- CeCoGeH (space group P4/nmm): r²SCAN cell volume per atom 14.6 Å3/atom; vs experimental value: volume = 15.78 Å³/atom (diffraction)
- BaLiSe3U (space group P21/m): r2SCAN+rVV10 cell volume per atom 28.6 Å3/atom
- CoGdGe3 (space group Pmn21): HSE cell volume per atom 18.0 Å3/atom
- ErO3Pr (space group Pnma): r²SCAN cell volume per atom 14.7 Å3/atom
- K4LaO12Pu3 (space group C2/m): r2SCAN+U cell volume per atom 16.1 Å3/atom
- Mo2NbSe4Te2 (space group P-6m2): rev-vdW-DF2 cell volume per atom 23.0 Å3/atom
- In5Rh2Y (space group Immm): r²SCAN cell volume per atom 21.6 Å3/atom
- F6LiV (space group C2/m): r2SCAN+D3(BJ) cell volume per atom 12.3 Å3/atom
- Hf4PdRu3 (space group Pmmm): r²SCAN cell volume per atom 17.1 Å3/atom
- Bi7In3Mg2Ta3 (space group P4/nmm): r²SCAN cell volume per atom 29.0 Å3/atom
- GaLa2MgSe5 (space group Cmc21): r2SCAN+rVV10 cell volume per atom 24.5 Å3/atom
- InLuPt (space group P-62m): r²SCAN cell volume per atom 20.8 Å3/atom
- Fe2ScZr6 (space group C2/m): r²SCAN cell volume per atom 20.4 Å3/atom
- BaCa3Rh (space group P63/mmc): r²SCAN cell volume per atom 38.2 Å3/atom
- Ca5Ge8Ni17 (space group Amm2): r²SCAN cell volume per atom 14.8 Å3/atom
- Cu2ErO4Y (space group P-3m1): r²SCAN cell volume per atom 15.1 Å3/atom